Formula & Symmetry & System & Functional & Remark & Result & observed \\
\hline
Hf3ZrO8 & Pm & P substituting for O (site 2 of 8), 1 in 16 & AM05 & - & total spin magnetic moment of the cell 0.999 μ_B; maximum atom-resolved spin moment 0.255 μ_B & - \\
BaScO3 & Pm-3m & - & r2SCAN meta-GGA & - & site magnetic moment (max.) 0.34 μ_B; saturation magnetization 0.16 T; Fermi-level spin polarization magnitude 100 %; E(lowest non-FM order) − E(FM) 24 meV per magnetic atom & - \\
Ru$_{2}$CoSi & No. 216 & - & DFT-LDA & - & DOS within ~0.2 eV of E$_{F}$ 1.575 states/eV per atom; average Fermi velocity 1.908 10⁵ m/s; degree of spin polarisation around E$_{F}$ -27.59 %; maximum atom-resolved spin moment 1.340 μ_B & - \\
W$_{2}$MoN$_{3}$ (110) surface & No. 123 & - & r2SCAN meta-GGA & - & E$_{surf}$ 2.24 J m⁻² & - \\
Ag$_{8}$As & No. 139 & Zn incorporated on the Ag sublattice ($\mathrm{Zn_{Ag}}$) (next to 11 Ag and 1 As), 1/24 substitution & DFT (PBEsol) & - & substitution energy -0.13 eV & - \\
SnSi$_{2}$O$_{6}$ & No. 5 & - & GW (G₀W₀@PBE) & - & computed E$_{g}$^dir 6.344 eV & - \\
BiPd2F11 & I4/mcm & - & r2SCAN meta-GGA & - & volume per atom 14.1 A^3/atom & - \\
Ca3Ru4Ga4 & I-43m & - & r2SCAN meta-GGA & - & unscreened plasma energy of the conduction electrons 1.78 eV; lowest plasmon excitation energy 12.27 eV; negative of the ratio of the real to the imaginary part of the permittivity at 633 nm 0.57; total solar absorptance of an opaque surface 40 %; luminous transmittance of a 10 nm thick film 39 %; interband ε$_{2}$ averaged over 800–2500 nm 51 & - \\
ordered HgSe$_{0.5}$Te$_{0.5}$ (010) surface & No. 31 & 9.0 Å thin film & SevenNet-0 (machine-learned potential) & - & E$_{surf}$ 0.04 J m⁻² & - \\
KLi$_{2}$(OH)$_{3}$ & No. 11 & - & derived from the RPA on the volume (on r2SCAN's orbitals) & - & ρ$_{RPA}$ 2.02 g cm⁻³ & - \\
ordered IrRhZnAl$_{0.25}$In$_{0.75}$ & No. 215 & - & r2SCAN meta-GGA & - & density 12.87 g cm⁻³; mean NN distance 2.647 Å; lattice parameter a 6.162 Å; Al–neighbour distance averaged over the 8 closest atoms 2.709 Å; In–neighbour distance averaged over the 8 closest atoms 2.682 Å & - \\
Sr$_{14}$CaMg & No. 123 & - & r2SCAN meta-GGA & - & DOS within ~0.4 eV of E$_{F}$ 1.194 states/eV per atom & - \\
Fe$_{4}$CoSi & - & thin (101)-oriented layer, slab thickness of about 11 Å, indexed in the ordered cell, Fe atoms nearest the surface replaced with Mn & DFT (PBEsol) & - & electron work function 4.10 eV & - \\
cubic Cs$_{2}$NaFeCl$_{6}$ & - & at the r2SCAN+U+rVV10 geometry & B3LYP & - & computed minimum direct energy gap 3.18 eV & band gap 2.48 eV (cubic ordered double perovskite, single crystal, 90 K, optical absorption) \\
Gd$_{2}$Mo$_{2}$O$_{7}$ & No. 12 & - & HSE06 hybrid DFT & - & magnetization M 1.27 μ_B/atom & Gd2Mo2O7 (cubic pyrochlore, Fd-3m): saturation moment per atom 1.436 μB (powder, 2.5 K, magnetisation) \\
SrZrSe$_{3}$ (010) surface & No. 62 & 3.9 Å thin film & HISS & - & computed E$_{g}$^dir 2.848 eV & - \\
Ba$_{2}$NdRuO$_{6}$ & No. 12 & - & r2SCAN meta-GGA & - & density 6.65 g cm⁻³ & - \\
Sr2Ag(BO3)2 & C2/m & - & r2SCAN meta-GGA & - & second-order elastic constant C$_{11}$ 79.8 GPa; second-order elastic constant C$_{12}$ 45.9 GPa; second-order elastic constant C$_{13}$ 45.3 GPa; second-order elastic constant C$_{22}$ 228 GPa; second-order elastic constant C$_{23}$ 77.0 GPa; second-order elastic constant C$_{33}$ 158 GPa & - \\
ordered TiSn$_{0.25}$Si$_{0.75}$ & No. 11 & - & r2SCAN, at 300 K with vibrations & - & phonon-corrected volume V at 300 K from the r2SCAN meta-GGA 16.31 A^3/atom & - \\
ordered SrGa$_{0.25}$Al$_{0.75}$ & No. 25 & - & r2SCAN meta-GGA & - & volume-specific absorption cross-section σ$_{abs}$/V of a small sphere in H₂O (400–700 nm) 25 μm²/μm³; volume-specific absorption cross-section σ$_{abs}$/V of a small sphere in H₂O (700–1350 nm) 8.0 μm²/μm³ & - \\
Ta$_{4}$Al$_{3}$ & No. 191 & - & r2SCAN meta-GGA & - & computed band gap with SOC 0.00 eV & - \\
Cu2TlAlSe4 & Aem2 & - & r2SCAN meta-GGA & - & DOS within ~0.4 eV of E$_{F}$ 0.159 states/eV per atom; energy per atom referenced to the I$\bar{4}$2m atomic arrangement 31.07 meV per atom & - \\
BaY$_{2}$F$_{8}$ & No. 12 & - & r2SCAN meta-GGA & - & average surface energy γ$_{avg}$ of the Wulff particle 0.633 J m⁻²; percentage area of the main crystallographic form in the equilibrium habit 27 %; Wulff shape flatness 1.07; elongation of the equilibrium crystal habit 1.03; particle sphericity from the Wulff construction 0.91; nanoparticle formation energy (size 5 nm) -4.360 eV/atom & - \\
TiTaMoIr & F-43m & (110) surface, 6.6 Å film & HSE06 hybrid DFT & - & electron work function 4.65 eV & - \\
Sr$_{2}$ZnRhO$_{6}$ & No. 87 & - & r2SCAN meta-GGA & - & magnitude of the Zn quadrupole coupling constant 4.06 MHz; Zn NQR frequency ν$_{NQR}$ (highest line) 1.22 MHz; principal EFG component V$_{zz}$ at the Rh site 1.49 ×10²¹ V/m²; rhodium electric field gradient (EFG) asymmetry parameter 0.00 & - \\
amorphous La60Ta40 oxide & - & - & r2SCAN+rVV10 & a learned potential made the glass & density 6.995 g cm⁻³; elastic modulus 86.2 GPa; mean cationic coordination number ⟨CN⟩ 6.65; average bond distance 2.326 Å; ΔE$_{f}$ -3.51 eV/atom & - \\
FeO$_{2}$ & No. 136 & - & revTPSS & - & enthalpy of formation -1.24 eV/atom & - \\
Nb2PdSn & Immm & - & r2SCAN meta-GGA & - & interband ε$_{2}$ averaged over 800–2500 nm 31 & - \\
InCrS$_{3}$ & No. 36 & - & r2SCAN+rVV10 & - & hull distance 69 meV per atom; cohesive energy (E$_{coh}$) 3.97 eV/atom; density 4.26 g cm⁻³ & - \\
RbLiSrI$_{4}$ & No. 11 & - & r2SCAN+rVV10 & - & enthalpy of formation -1.70 eV/atom & - \\
H2SO4 & P21/c & - & r2SCAN+rVV10 & - & hole mass 14° off the bc-plane normal 8.3 m_e; b-axis hole effective mass 17 m_e; hole effective mass m$_{h}$* at 14° from [001] 38 m_e & - \\
CaBe$_{11}$Se$_{12}$ & No. 167 & - & HSE06 hybrid DFT & - & enthalpy of formation -0.56 eV/atom & - \\